Computed values

PdPt₁₂In₃ [P4/mmm] was studied in DFT (r2SCAN), where its hull distance equals 6 meV/atom, its crystal binding energy relative to isolated atoms equals 5.30 eV per atom, its D(E_F) equals 0.89 per eV per atom, its γ_band equals 33.4 mJ/(mol K²), its crystallographic density D_x equals 18.2 g/cm^3 and its SOC-corrected formation energy equals -0.304 eV per atom.
Within DFT (r2SCAN), Pd₅SnSe [P4/mmm] is found to have a hull distance of 43 meV/atom, a crystal binding energy relative to isolated atoms of 4.12 eV per atom, a D(E_F) of 0.67 per eV per atom, a γ_band of 11.13 mJ/(mol K²), a crystallographic density D_x of 10.37 g/cm^3 and a SOC-corrected formation energy of -0.358 eV per atom.
Au₆InSn [P4/mmm] was studied in DFT (r2SCAN), where its hull distance equals 69 meV/atom, its crystal binding energy relative to isolated atoms equals 3.31 eV per atom, its D(E_F) equals 0.29 per eV per atom, its γ_band equals 5.44 mJ/(mol K²), its crystallographic density D_x equals 15.72 g/cm^3 and its SOC-corrected formation energy equals -0.034 eV per atom.
Within DFT (r2SCAN), GdCo₃P₂ [Pmmn] is found to have a hull distance of 8 meV/atom, a crystal binding energy relative to isolated atoms of 5.01 eV per atom, a D(E_F) of 0.49 per eV per atom, a γ_band of 6.90 mJ/(mol K²) and a crystallographic density D_x of 8.36 g/cm^3.
LaIrSi [P2₁3] was studied in DFT (r2SCAN), where its hull distance equals 0.0 meV/atom, its crystal binding energy relative to isolated atoms equals 6.34 eV per atom, its D(E_F) equals 0.31 per eV per atom, its γ_band equals 2.16 mJ/(mol K²), its crystallographic density D_x equals 9.05 g/cm^3 and its SOC-corrected formation energy equals -1.088 eV per atom. In experiments on it, the Sommerfeld coefficient is 2.799 mJ/(mol K²) (at a low temperature, from the heat capacity, on a polycrystal).
Within DFT (r2SCAN), BaSrPdAu [F4̄3m] is found to have a hull distance of 79 meV/atom, a crystal binding energy relative to isolated atoms of 3.47 eV per atom, a D(E_F) of 0.55 per eV per atom, a γ_band of 5.16 mJ/(mol K²), a crystallographic density D_x of 7.68 g/cm^3 and a SOC-corrected formation energy of -0.624 eV per atom.
Within DFT (r2SCAN), Y₂Mn₁₇C₃ [R3] is found to have a hull distance of 26 meV/atom, a crystal binding energy relative to isolated atoms of 4.00 eV per atom, a D(E_F) of 0.79 per eV per atom, a γ_band of 40.9 mJ/(mol K²) and a crystallographic density D_x of 6.25 g/cm^3.
Within DFT (r2SCAN), Mg₅Ga₄ [C2/m] is found to have a hull distance of 35 meV/atom, a crystal binding energy relative to isolated atoms of 2.34 eV per atom, a D(E_F) of 0.38 per eV per atom, a γ_band of 8.10 mJ/(mol K²) and a crystallographic density D_x of 3.69 g/cm^3.
Sr₃CaNi [P2₁/m] was studied in DFT (r2SCAN), where its hull distance equals 89 meV/atom, its crystal binding energy relative to isolated atoms equals 2.38 eV per atom, its D(E_F) equals 0.71 per eV per atom, its γ_band equals 8.40 mJ/(mol K²) and its crystallographic density D_x equals 2.76 g/cm^3.
BaBi₂Sb [C2/m] was studied in r2SCAN+rVV10, where its hull distance equals 76 meV/atom, its crystal binding energy relative to isolated atoms equals 3.10 eV per atom, its D(E_F) equals 0.37 per eV per atom, its γ_band equals 3.52 mJ/(mol K²), its crystallographic density D_x equals 8.04 g/cm^3 and its SOC-corrected formation energy equals -0.577 eV per atom.
Sc₆Co₂Sn [Immm] was studied in DFT (r2SCAN), where its hull distance equals 17 meV/atom, its crystal binding energy relative to isolated atoms equals 4.44 eV per atom, its D(E_F) equals 0.55 per eV per atom, its γ_band equals 11.70 mJ/(mol K²), its crystallographic density D_x equals 4.63 g/cm^3 and its SOC-corrected formation energy equals -0.346 eV per atom.
Within DFT (r2SCAN), Y₂Pt₉Zn [P4/mmm] is found to have a hull distance of 9 meV/atom, a crystal binding energy relative to isolated atoms of 5.89 eV per atom, a D(E_F) of 0.72 per eV per atom, a γ_band of 20.5 mJ/(mol K²), a crystallographic density D_x of 16.87 g/cm^3 and a SOC-corrected formation energy of -0.780 eV per atom.
YAu4Sn2 [R-3m] was studied in DFT (r2SCAN), where its hull distance equals 91 meV/atom, its crystal binding energy relative to isolated atoms equals 3.87 eV per atom, its D(E_F) equals 0.43 per eV per atom, its γ_band equals 7.07 mJ/(mol K²), its crystallographic density D_x equals 11.99 g/cm^3 and its SOC-corrected formation energy equals -0.395 eV per atom.
Within DFT (r2SCAN), Ca₂PdZn₄Ge₃ [P4̄m2] is found to have a hull distance of 55 meV/atom, a crystal binding energy relative to isolated atoms of 3.03 eV per atom, a D(E_F) of 0.29 per eV per atom, a γ_band of 6.9 mJ/(mol K²) and a crystallographic density D_x of 5.95 g/cm^3.
Within r2SCAN+rVV10, PuCdBiSb [Pmmm] is found to have a hull distance of 7 meV/atom, a crystal binding energy relative to isolated atoms of 3.08 eV per atom, a D(E_F) of 0.85 per eV per atom, a γ_band of 8.00 mJ/(mol K²), a crystallographic density D_x of 11 g/cm^3 and a SOC-corrected formation energy of -0.457 eV per atom.
Within DFT (r2SCAN), SrLaPt₈B₂ [P6/mmm] is found to have a hull distance of 42 meV/atom, a crystal binding energy relative to isolated atoms of 6.08 eV per atom, a D(E_F) of 0.31 per eV per atom, a γ_band of 8.9 mJ/(mol K²), a crystallographic density D_x of 14.91 g/cm^3 and a SOC-corrected formation energy of -0.748 eV per atom.
Within DFT (r2SCAN), Hf₂Ti₄N₃S₃ [C2/c] is found to have a hull distance of 83 meV/atom, a crystal binding energy relative to isolated atoms of 6.28 eV per atom, a D(E_F) of 0.42 per eV per atom, a γ_band of 12.0 mJ/(mol K²), a crystallographic density D_x of 7.31 g/cm^3 and a SOC-corrected formation energy of -1.725 eV per atom.
Sr₃Ga₈Al₃ [Immm] was studied in DFT (r2SCAN), where its hull distance equals 95 meV/atom, its crystal binding energy relative to isolated atoms equals 3.15 eV per atom, its D(E_F) equals 0.34 per eV per atom, its γ_band equals 11.3 mJ/(mol K²) and its crystallographic density D_x equals 5.13 g/cm^3.
BaSr₂Zn₃ [P4/mmm] was studied in DFT (r2SCAN), where its hull distance equals 41 meV/atom, its crystal binding energy relative to isolated atoms equals 1.83 eV per atom, its D(E_F) equals 0.65 per eV per atom, its γ_band equals 9.12 mJ/(mol K²) and its crystallographic density D_x equals 4.58 g/cm^3.
Ca2Ir2Ge2C [C2/m] was studied in DFT (r2SCAN), where its hull distance equals 13 meV/atom, its crystal binding energy relative to isolated atoms equals 5.46 eV per atom, its D(E_F) equals 0.42 per eV per atom, its γ_band equals 7.00 mJ/(mol K²), its crystallographic density D_x equals 8.11 g/cm^3 and its SOC-corrected formation energy equals -0.627 eV per atom.
La3Pt7Au2 [R-3m] was studied in DFT (r2SCAN), where its hull distance equals 31 meV/atom, its crystal binding energy relative to isolated atoms equals 5.83 eV per atom, its D(E_F) equals 0.56 per eV per atom, its γ_band equals 16.0 mJ/(mol K²), its crystallographic density D_x equals 15.23 g/cm^3 and its SOC-corrected formation energy equals -0.948 eV per atom.
Within DFT (r2SCAN), CaCo₂Ga₅ [Immm] is found to have a hull distance of 78 meV/atom, a crystal binding energy relative to isolated atoms of 3.49 eV per atom, a D(E_F) of 0.57 per eV per atom, a γ_band of 10.80 mJ/(mol K²) and a crystallographic density D_x of 6.39 g/cm^3.
TiPS [Immm] was studied in DFT (r2SCAN), where its hull distance equals 21 meV/atom, its crystal binding energy relative to isolated atoms equals 4.86 eV per atom, its D(E_F) equals 0.13 per eV per atom, its γ_band equals 0.90 mJ/(mol K²) and its crystallographic density D_x equals 3.97 g/cm^3.
Within DFT (r2SCAN), MnPd₂Ag [P4/mmm] is found to have a hull distance of 35 meV/atom, a crystal binding energy relative to isolated atoms of 3.89 eV per atom, a D(E_F) of 0.27 per eV per atom, a γ_band of 2.52 mJ/(mol K²) and a crystallographic density D_x of 10.09 g/cm^3.